{"formula": "Si₀.₅₆B₀.₂₉Al₀.₁₅OxNy glass (N/(N+O) = 0.3)", "xc": "r²SCAN", "remark": "a learned potential made the glass", "static dielectric constant": 5.102}
{"formula": "Cs₅GeAs₃", "sg": "No. 62", "xc": "r²SCAN+rVV10", "VB1–VB2 splitting [eV]": 0.00}
{"formula": "Hf3ZrFe4", "sg": "P4/mmm", "xc": "r²SCAN", "bulk modulus B [GPa]": 146}
{"formula": "Ca3Ga2N4", "sg": "C2/c", "xc": "HSE06", "computed min. direct gap [eV]": 3.23}
{"formula": "indium tantalate", "sg": "No. 216", "xc": "OFR2", "volume per atom [Å3/atom]": 29.5, "observed": "InTaO4 (P2/c): volume 11.98 Å³/atom (diffraction)"}
{"formula": "La₅TeS₄", "sg": "No. 71", "xc": "r²SCAN+rVV10", "elastic stiffness C11 [GPa]": 131, "elastic stiffness C12 [GPa]": 21.8, "elastic stiffness C13 [GPa]": 86.4, "elastic stiffness C22 [GPa]": 193, "elastic stiffness C23 [GPa]": 21.7, "elastic stiffness C33 [GPa]": 132}
{"formula": "K₂ThPuTe₄", "sg": "No. 10", "xc": "HSE06", "computed bandgap [eV]": 0.00}
{"formula": "SrRhF6", "sg": "P-1", "xc": "r²SCAN", "vibrational free energy F_vib at T = 50 K [meV per atom]": 52, "vibrational free energy F_vib at T = 100 K [meV per atom]": 50, "vibrational free energy F_vib at T = 200 K [meV per atom]": 37, "vibrational free energy F_vib at T = 298 K [meV per atom]": 15, "vibrational free energy F_vib at T = 600 K [meV per atom]": -92, "vibrational free energy F_vib at T = 1000 K [meV per atom]": -289}
{"formula": "Tl₃NdPm₂S₆", "sg": "No. 12", "xc": "r²SCAN+rVV10", "average partial charge on thallium by Bader partitioning [e]": 0.61, "average partial charge on neodymium by Bader partitioning [e]": 1.94, "average partial charge on promethium by Bader partitioning [e]": 1.93, "average partial charge on sulfur by Bader partitioning [e]": -1.27}
{"formula": "(001) C₅H₉CdClN₂S₃ surface", "sg": "No. 2", "case": "top layer H (out of CH₂), then H (out of CH), C (out of CH), CH (out of CH₂) and 2 H", "xc": "r²SCAN+rVV10", "change in distance of the outermost H atoms from the slab midplane on relaxation [Å]": -0.15}
{"formula": "TiAlC", "sg": "No. 129", "xc": "AM05", "density of electronic states g(E) within roughly 0.2 eV on either side of the Fermi level [states/eV per atom]": 0.483}
{"formula": "HfTiAu₆", "sg": "No. 25", "xc": "r²SCAN", "highest nuclear quadrupole resonance frequency of hafnium [MHz]": 15.3, "electric field gradient V_zz at Ti [×10²¹ V/m²]": -1.20, "titanium electric field gradient (EFG) asymmetry parameter": 0.29}